First-principles data

Calculations on B3 beryllium monosulfide (at p = 9 GPa) with PET-OMAD-S (machine-learned potential) yield a mean lattice thermal conductivity at 300 K of 314.9 W/(m K) and a mean lattice thermal conductivity at 300 K with a single isotope of each element of 368.3 W/(m K).

Calculations on rhombohedral BaTiO3 [R3m] (+3% uniaxial strain along [0001]) with PET-MAD-S 1.6 (machine-learned potential) yield a mean lattice thermal conductivity at 300 K of 8.905 W/(m K), a lattice thermal conductivity across the c axis at 300 K of 9.539 W/(m K), a lattice thermal conductivity along the c axis at 300 K of 7.638 W/(m K) and a mean lattice thermal conductivity at 300 K with a single isotope of each element of 8.950 W/(m K). Experiment gives unstrained BaTiO3 (P4mm) a thermal conductivity of 3 W/(m K) (ceramic), a thermal conductivity of 3.9 W/(m K) (single crystal, in the basal plane, 295 K, frequency-domain thermoreflectance) and a thermal conductivity of 4 W/(m K) (along c, 300 K, steady state).

With DFT-PBEsol, we obtain for rock-salt strontium monosulfide a mean lattice thermal conductivity at 300 K of 12.72 W/(m K) and a mean lattice thermal conductivity at 300 K with a single isotope of each element of 12.84 W/(m K).

With DFT-PBEsol, we obtain for zinc-blende CdS [F-43m] (+1.2% uniaxial strain along [111]) a mean lattice thermal conductivity at 300 K of 15.78 W/(m K), a lattice thermal conductivity across the c axis at 300 K of 15.48 W/(m K), a lattice thermal conductivity along the c axis at 300 K of 16.36 W/(m K) and a mean lattice thermal conductivity at 300 K with a single isotope of each element of 16.59 W/(m K). In the lab, unstrained CdS (greenockite, P63mc) shows a thermal conductivity of 14 W/(m K) (in the basal plane) and a thermal conductivity of 16 W/(m K) (along c). In the lab, unstrained CdS (wurtzite, P63mc) shows a thermal conductivity of 0.16 W/(cm K), or 16 W/(m K) (298 K).

Calculations on rutile tin(IV) oxide [P4₂/mnm] (relaxed from the rutile structure) with PET-OMAD-S (machine-learned potential) yield a mean lattice thermal conductivity at 300 K of 37.23 W/(m K), a lattice thermal conductivity across the c axis at 300 K of 30.93 W/(m K), a lattice thermal conductivity along the c axis at 300 K of 49.83 W/(m K) and a mean lattice thermal conductivity at 300 K with a single isotope of each element of 39.27 W/(m K). In experiments on SnO2 (P42/mnm), the thermal conductivity is 30.3 W/(m K) (ceramic, 311 K, 98% SnO2, bulk density 6.62 g/cm3), the thermal conductivity is 55 W/(m K) (rutile, in the basal plane) and the thermal conductivity is 51.4 W/(m K) (tetragonal, single crystal, along c, 298 K, laser flash).

With PET-OMAD-S (machine-learned potential), we obtain for antifluorite disodium telluride (at p = 1.5 GPa) a mean lattice thermal conductivity at 300 K of 4.378 W/(m K) and a mean lattice thermal conductivity at 300 K with a single isotope of each element of 4.440 W/(m K).

With PET-MAD-S 1.6+D3(BJ) (machine-learned potential), we obtain for CsMgF3 [Pm-3m] a mean lattice thermal conductivity at 300 K of 4.443 W/(m K) and a mean lattice thermal conductivity at 300 K with a single isotope of each element of 4.465 W/(m K).

Calculations on CaCdC2O6 [R-3] with PET-OMat-S (machine-learned potential) yield a mean lattice thermal conductivity at 300 K of 3.053 W/(m K), a lattice thermal conductivity across the c axis at 300 K of 3.245 W/(m K), a lattice thermal conductivity along the c axis at 300 K of 2.669 W/(m K) and a mean lattice thermal conductivity at 300 K with a single isotope of each element of 3.080 W/(m K).

With PET-OMat-S (machine-learned potential), we obtain for NaInO₂ (sodium indate) [R3̄m] a mean lattice thermal conductivity at 300 K of 8.190 W/(m K), a lattice thermal conductivity across the c axis at 300 K of 10.49 W/(m K), a lattice thermal conductivity along the c axis at 300 K of 3.579 W/(m K) and a mean lattice thermal conductivity at 300 K with a single isotope of each element of 8.197 W/(m K).

Calculations on zinc-blende ZnSe with DFT-PBEsol yield a mean lattice thermal conductivity at 300 K of 20.24 W/(m K) and a mean lattice thermal conductivity at 300 K with a single isotope of each element of 21.32 W/(m K). As measured, it has a thermal conductivity of 18 W/(m K) (cubic, single crystal).

With DFT-PBEsol, we obtain for rock-salt strontium monoselenide a mean lattice thermal conductivity at 300 K of 14.90 W/(m K) and a mean lattice thermal conductivity at 300 K with a single isotope of each element of 15.86 W/(m K).

Calculations on NaInSe₂ (sodium indium selenide) [R3̄m] with PET-OMAD-S (machine-learned potential) yield a mean lattice thermal conductivity at 300 K of 1.737 W/(m K), a lattice thermal conductivity across the c axis at 300 K of 2.107 W/(m K), a lattice thermal conductivity along the c axis at 300 K of 0.998 W/(m K) and a mean lattice thermal conductivity at 300 K with a single isotope of each element of 1.745 W/(m K).

Calculations on O3-type sodium cobalt oxide (at p = 2.5 GPa) with PET-OMAD-S (machine-learned potential) yield a mean lattice thermal conductivity at 300 K of 33.54 W/(m K), a lattice thermal conductivity across the c axis at 300 K of 44.08 W/(m K), a lattice thermal conductivity along the c axis at 300 K of 12.44 W/(m K) and a mean lattice thermal conductivity at 300 K with a single isotope of each element of 33.56 W/(m K). In experiments on NaCoO2 (R-3m) at ambient pressure, the thermal conductivity is 37 W/(m K) (in the basal plane, 300 K).

Calculations on ordered ZnS₀.₇₅Se₀.₂₅ [P4̄3m] with PET-OMat-S (machine-learned potential) yield a mean lattice thermal conductivity at 300 K of 17.36 W/(m K) and a mean lattice thermal conductivity at 300 K with a single isotope of each element of 18.51 W/(m K).

Calculations on NiSi₃P₄ [I4̄2m] with PET-OMat-S+D3(BJ) (machine-learned potential) yield a mean lattice thermal conductivity at 300 K of 36.65 W/(m K), a lattice thermal conductivity across the c axis at 300 K of 37.69 W/(m K), a lattice thermal conductivity along the c axis at 300 K of 34.55 W/(m K) and a mean lattice thermal conductivity at 300 K with a single isotope of each element of 37.75 W/(m K). In the lab, it shows a thermal conductivity of 10 W/(m K) (polycrystal, 300 K, PPMS thermal transport option).

Calculations on cubic perovskite barium lithium fluoride (at p = 6 GPa) with PET-OMat-S (machine-learned potential) yield a mean lattice thermal conductivity at 300 K of 3.868 W/(m K) and a mean lattice thermal conductivity at 300 K with a single isotope of each element of 3.891 W/(m K).